Computed values

Formula  Space group  Theory  Result  observed
BaAg₂SnSe₃S  P1  r2SCAN+rVV10  calculated lowest direct bandgap 0.76 eV; bandgap calculated with spin–orbit coupling (SOC) 0.47 eV  -
KEuPSe₄  Pnma  r2SCAN+rVV10  calculated lowest direct bandgap 0.18 eV  KEuPSe4 (P21/m): band gap = 1.88 eV
Cs4CaBr6  R-3c  HSE06  calculated lowest direct bandgap 5.55 eV; bandgap calculated with spin–orbit coupling (SOC) 5.37 eV; calculated minimum direct band gap with spin-orbit coupling 5.37 eV  -
Rb₂BaUSe₄  P2/m  HSE06  calculated lowest direct bandgap 2.52 eV  -
AgP₂ (silver diphosphide)  P2₁/c  HSE06  calculated lowest direct bandgap 1.35 eV  -
Li₂MnUTe₄  P2/m  HSE06  calculated lowest direct bandgap 1.08 eV  -
CsCuF₆  R3̄m  HSE06  calculated lowest direct bandgap 2.76 eV; bandgap calculated with spin–orbit coupling (SOC) 2.68 eV  -
MnN₂Cl₂  C2/m  HSE06  calculated lowest direct bandgap 5.24 eV  -
Cu2C3N3H5I2  P-1  HSE06  calculated lowest direct bandgap 3.37 eV; bandgap calculated with spin–orbit coupling (SOC) 3.23 eV; calculated minimum direct band gap with spin-orbit coupling 3.28 eV  -
CsCl-type TlBr  Pm-3m  HSE06  calculated lowest direct bandgap 2.46 eV; bandgap calculated with spin–orbit coupling (SOC) 1.79 eV; calculated minimum direct band gap with spin-orbit coupling 2.25 eV  smallest direct gap = 3.05 eV (optical), band gap = 2.8 eV
Sr₂Zn₂As₃  C2/m  GW (G₀W₀@r2SCAN)  calculated lowest direct bandgap 0.87 eV; Z(VBM) 0.75; QP weight at the CBM 0.77; bandgap calculated with spin–orbit coupling (SOC) 0.80 eV; calculated minimum direct band gap with spin-orbit coupling 0.86 eV  -
RbHBrF  Cm  HSE06  calculated lowest direct bandgap 5.89 eV; bandgap calculated with spin–orbit coupling (SOC) 5.77 eV; calculated minimum direct band gap with spin-orbit coupling 5.77 eV  -